Calculated properties

Task: estimate the PBEsol result for Cr2TiW2N5 in P3m1, no. 156 (+1% biaxial strain parallel to (0001)).
Answer: density of states within about 0.2 eV of the Fermi level 0.582 states/eV per atom, spin polarisation near the Fermi level 19.45 %, largest spin moment on one atom 0.972 μB, energy relative to the unstrained cell 2.939 meV/atom and mean in-plane stress, positive in tension 6.326 GPa

Q: What does r²SCAN give for SrSeO4 in Cmce, no. 64?
A: The gap slope with pressure is 45.1 meV/GPa, the calculated gap slope with log volume is -2.63 eV, the calculated least direct gap slope with log volume is -2.99 eV and the hydrostatic bulk modulus is 58.3 GPa.

Q: What does r2SCAN+rVV10 give for a-Si-Sr-Al-O-N (cation ratio Si:Sr:Al = 65:21:14, N/(N+O) = 0.4) (remark: a learned potential made the glass)?
A: The electronic dielectric constant is 3.04 and the static dielectric constant is 8.64.

Task: estimate the LDA result for ZnMoN2 in P6_3/mmc, no. 194 (remark: doubtful: the gap is so narrow that the bands may be inverted).
Answer: electron effective mass 0.49 m_e

Q: What does r2SCAN+SOC give for AgZnAlF6 in P-31c, no. 163?
A: The valence spin splitting is 0.00 meV, the valence spin splitting coefficient α is 0.00 eV Å, the conduction spin splitting is 0.00 meV and the conduction spin splitting coefficient α is 0.00 eV Å.

Task: estimate the r²SCAN result for Ca2CuAuN in P4/mmm, no. 123.
Answer: bulk modulus 78 GPa

Q: What does r²SCAN give for Ag6Zn2Al3 in R-3m, no. 166?
A: The states at the Fermi level per eV per atom of its element (Ag 4d) is 0.053, the states at the Fermi level per eV per atom of its element (Zn 3d) is 0.005 and the states at the Fermi level per eV per atom of its element (Al 3p) is 0.31.

Task: estimate the HSE06+SOC result for electron transport in Cd2Ru(CN)6 in P-31m, no. 162.
Answer: Seebeck coefficient at 600 K (doping 1e+18 per cm³) -569 μV/K, Seebeck coefficient at 600 K (doping 1e+19 per cm³) -373 μV/K, Seebeck coefficient at 600 K (doping 1e+20 per cm³) -194 μV/K and Seebeck coefficient at 600 K (doping 1e+21 per cm³) -103 μV/K

Q: What does TM give for Sr2Cu in Fm-3m (remark: doubtful: the average over energy may be far from the value at the Fermi level itself, and can even change the other way)?
A: The density of states within about 0.2 eV of the Fermi level is 1.061 states/eV per atom.

Q: What does HSE06 give for Ti2SbSe2 in R-3m, no. 166?
A: The sizes of the largest moments within atomic spheres (Ti) is 0.56 μB.

Q: What does HSE06 give for Sr2NiTaO6 in Fm-3m, no. 225?
A: The sizes of the largest moments within atomic spheres (Ni) is 1.22 μB.

Task: estimate the r²SCAN result for Ti3RhZn2 in P4mm, no. 99.
Answer: states at the Fermi level 0.59 per eV per atom

Task: estimate the PBEsol result for HfZr3C2 in P-3m1, no. 164.
Answer: bulk modulus 126 GPa

Task: estimate the r2SCAN+rVV10 with HSE06 band edges result for a cubic ZrB12(110) contact to cubic Gd2Sn2O7(110) (remark: this method failed a lab check: a barrier's change between two metals on one substrate; 4f levels left out).
Answer: electron barrier 2.42 eV and hole barrier 2.13 eV

Task: estimate the PBEsol+DMFT result for Ca2CuS3 in Immm, no. 71.
Answer: calculated band gap 0.00 eV

Q: What does rMGGAC give for NbRuIrCu in Pmmm, no. 47?
A: The density of states within about 0.2 eV of the Fermi level is 0.894 states/eV per atom and the mean Fermi velocity is 2.847 10⁵ m/s.

Q: What does r²SCAN give for CsYCdSe3 in Cmcm, no. 63?
A: The formation energy is -1.61 eV/atom.

Q: What does r2SCAN+rVV10 give for Ba4Bi2Cd2O10(O2) in Amm2, no. 38?
A: The magnetic moment is 0.00 μB/atom.

Q: What does r²SCAN give for BaSnV2O8 in C2/m, no. 12?
A: The formation energy is -2.61 eV/atom.

Task: estimate the r²SCAN result for BaCaRhIn2 in P4/mmm, no. 123.
Answer: electrons per atom (filled shells, Ba 5p) 5.9, band centre from the Fermi level (filled shells, Ba 5p) -14.36 eV, electrons per atom (filled shells, Rh 4d) 8.6, band centre from the Fermi level (filled shells, Rh 4d) -2.45 eV, electrons per atom (filled shells, In 5s) 1.4 and band centre from the Fermi level (filled shells, In 5s) -5.50 eV

Q: What does r²SCAN give for Pd7CuAs2 in I4/mmm?
A: The states at the Fermi level is 0.39 per eV per atom.

Task: estimate the r²SCAN result for ZnSb2O6 in P4_2/mnm, no. 136.
Answer: volume 11.3 Å³/atom
In the lab, it shows a volume of 11.19 Å³/atom (diffraction).

Q: What does r2SCAN+U give for NiRhF6 in R-3, no. 148?
A: The shear modulus is 34.0 GPa, the Young's modulus is 81.5 GPa, the Poisson ratio is 0.20, the density is 4.81 g/cm³, the hydrostatic bulk modulus is 42.0 GPa and the universal anisotropy index is 2.5.

Q: What does the study of a defect (r2SCAN, against HSE06's band edges, with one trapped carrier's self-interaction removed) give for a Li-for-Zn substitution (Li_Zn) in inverse spinel Zn2SnO4 in P4_122, no. 91?
A: The dopant's formation energy in mid-gap is 0.98 eV.